Calculated properties

r²SCAN run on Y2AsO in R-3m finished: heat of formation = -2.24 eV per atom
r²SCAN+rVV10 run on KZnSb in P-6m2, No. 187 finished: average volume per atom = 30.8 Å³/atom; vs lab value: KZnSb (P63/mmc): volume = 31.24 Å³/atom (diffraction)
HSE06 run on Ra4Mo3O10 in Immm, No. 71 finished: maximum absolute site-projected moment within Mo spheres = 1.10 μ_B
HSE06 run on KScCrCl6 in C2/c, No. 15 finished: maximum absolute site-projected moment within Cr spheres = 3.46 μ_B
r²SCAN run on Mg3HfPt4 in Pmma, No. 51 finished: single-crystal elastic constant C11 = 269 GPa, single-crystal elastic constant C12 = 91.4 GPa, single-crystal elastic constant C13 = 97.4 GPa, single-crystal elastic constant C22 = 255 GPa, single-crystal elastic constant C23 = 108 GPa, single-crystal elastic constant C33 = 254 GPa
r²SCAN run on Ag5Au4Zn2(2 1 0) slab in P-1, No. 2 finished: E_surf = 0.92 J/m²
r²SCAN shifted to the HSE06 gap run on YScO2(O2) in Cm finished: refractive index n (λ → ∞) = 1.96, high-frequency dielectric constant = 3.83, index of refraction at 589 nm = 1.99, Δn (long-wavelength limit) = 0.157, 589 nm birefringence = 0.167, Abbe number Vd = 44
r²SCAN with HSE06 band edges run on wurtzite-stannite Cu2CdGeS4 in Pmn21, Cu on Cd's site finished: E(0/-) - E_VBM = 0.09 eV, E_CBM - E(0/-) = 1.58 eV
r²SCAN+U run on AlWO4 in C2/m, No. 12 finished: heat of formation = -2.67 eV per atom
mTASK run on BaCu2SnS4 in I222, No. 23 finished: calculated energy gap = 1.73 eV; vs lab value: BaCu2SnS4 (P31): band gap = 1.95 eV
r²SCAN+rVV10 run on C12H12CdO6 in C2/c, No. 15 finished: shear modulus = 7.8 GPa, elastic modulus = 20.4 GPa, Poisson ratio = 0.30, ρ = 2.07 g/cm³, bulk modulus of elasticity = 15.6 GPa, universal anisotropy index (5G_V/GR + KV/KR − 6) = 2.0
r²SCAN+rVV10 run on Cs4U(SCN)8 in P4/n, No. 85 finished: heat of formation = -0.42 eV per atom
PBEsol run on MgGa2SnN4 in I-42m (remark: doubtful) finished: ⟨ε∞⟩ = 6.417, directionally averaged long-wavelength refractive index = 2.533
r²SCAN run on B2 YZn finished: ρ = 5.660 g/cm³, mean nearest-neighbour distance = 3.086 Å, mean nearest-neighbour (NN) distance of zinc for a coordination number of 8 = 3.086 Å
r²SCAN run on WRh3/BP(001) interface finished: γ_int = 1.33 J/m²
HSE06 run on Sr2Ca2Sb2Se in I4/mmm, No. 139, using the Sr2Ca2Sb2S cell parameters finished: calculated minimum vertical band gap = 1.617 eV, harmonic mean of the directional hole effective masses = 0.367 m_0
r²SCAN run on Ti2Pt3Ag in Pmmm, No. 47 (remark: the magnetic order is undecided) finished: total magnetic moment per atom = 0.11 μB/atom
HSE06 run on 4H-BaCrO3 finished: maximum absolute site-projected moment within Cr spheres = 1.73 μ_B
WC run on Cs2IrBr5 in P4/mmm, No. 123 finished: N(E) within ~0.2 eV of EF = 1.035 states/eV per atom
r²SCAN run on LaZr3N4 in P63/mmc finished: mean Bader charge on lanthanum atoms = 1.41 e, mean Bader charge on zirconium atoms = 2.07 e, mean Bader charge on nitrogen atoms = -1.90 e
r²SCAN+rVV10, at 300 K with vibrations run on Sc2SbTe in P63/mmc finished: V(300 K) from r2SCAN with phonon contributions = 25.52 Å³/atom
r²SCAN run on ordered Mg0.8Zn0.2In in P4/mmm, No. 123 finished: heat of formation = -0.08 eV per atom
MACE-MPA-0 (machine-learned potential) run on Pb6SiO8 in F-43m finished: heat of formation = -1.62 eV per atom
r²SCAN with HSE06 band edges run on YBi(PO4)2 in I-4m2, No. 119, point defect Sn_Bi (remark: further charges may be stable) finished: emission FWHM at room temperature for electron capture in charge state 0 = 0.78 eV
HSE06 run on Cs3TlPb2(CO3)2AtF3 in P-6m2 finished: calculated minimum direct energy gap = 3.33 eV
HLE17 run on ordered GaP0.75Sb0.25 in I-42m, No. 121 finished: median optical transition energy = 4.372 eV
r²SCAN+rVV10 with HSE06 band edges run on P-3m1 BaMg2P2(0001) on Fm-3m Ba2MgWO6(111) finished: valence band step from the substrate to the film = 3.44 eV, conduction band step from the substrate to the film = 0.91 eV
r²SCAN run on SrPdCuSb2 in P4/nmm, No. 129 finished: shear modulus = 21.1 GPa, elastic modulus = 57.9 GPa, Poisson ratio = 0.37, ρ = 7.23 g/cm³, bulk modulus of elasticity = 73.6 GPa
r²SCAN+U run on Mo0.25Ir0.75O2 in P42/mnm, No. 136, random alloy finished: heat of formation = -1.29 eV per atom
r²SCAN+rVV10 run on BiSb3S6 in P21/m, No. 11 finished: calculated energy gap = 1.45 eV
r²SCAN run on Sr3Ti2O5F4 in I4/mmm, (100) surface, ending in Sr3Ti2O5F4 over Sr3Ti2O5F4, from the bulk band edges finished: surface electron affinity (EA) = 3.32 eV
r²SCAN+U+rVV10 shifted to the HSE06 gap run on TlHgMnCl5 in C2/c, No. 15 finished: threshold energy for direct absorption of 1 per micrometer = 3.28 eV, calculated absorption onset relative to the band gap = 0.16 eV, threshold energy for direct absorption of 10 per micrometer = 3.84 eV, α at 589 nm (direct transitions only) = 0.00 per μm, theoretical maximum power conversion efficiency of a 0.5 μm thick solar cell from direct absorption = 2.1 %